CsSrDyBr6 (P-31c) was studied in HSE06 (remark: 4f levels left out), where its computed band gap equals 6.0 eV.
MnV2O3 (C2/m) was studied in r²SCAN, where its computed band gap equals 1.4 eV.
Within HSE06, SrGaPO (R3m, no. 160) is found to have a computed band gap of 2.6 eV.
Within r²SCAN, Sr4O(SeO3)Se2 (Pm, no. 6) is found to have a computed band gap of 2.9 eV.
Rb2LiPuCl6 (Fm-3m) was studied in r2SCAN+U, where its computed band gap equals 2.0 eV.
Within r²SCAN, W2Ru5BeB2 (P4/mbm, no. 127) is found to have a computed band gap of 0.0 eV.
Within HSE06, Au8ZnGa2 (P-1, no. 2) is found to have a computed band gap of 0.0 eV.
InAl3P2As2 (R3m, no. 160) (+2% biaxial strain in the (0001) plane) was studied in r2SCAN0, where its computed band gap equals 2.9 eV.
Rb5InPb8 (R-3m) was studied in r²SCAN, where its computed band gap equals 0.3 eV.
Within HSE06, a random alloy of YCr0.75Mn0.25O3 (Pnma) is found to have a computed band gap of 2.8 eV.
Zr3TeO8 (P-1) was studied in G0W0 with spin-orbit coupling, where its computed band gap equals 4.6 eV.
Cs6H3ClF2 (C2/m) was studied in HSE06, where its computed band gap equals 4.2 eV.
When CdTe (wurtzite, P63mc) is measured, the band gap is 1.53 eV (nanostructure, micro-photoluminescence). Within HSE06, wurtzite cadmium telluride is found to have a computed band gap of 1.6 eV.
Within HSE06, Tl2DyBiS4 (P2/m, no. 10) (remark: 4f levels left out) is found to have a computed band gap of 1.3 eV.
BaCaPdO3 (C2/m, no. 12) was studied in HSE06, where its computed band gap equals 2.1 eV.
CrRh2Sn (Fm-3m, no. 225) was studied in HSE06, where its computed band gap equals 0.0 eV.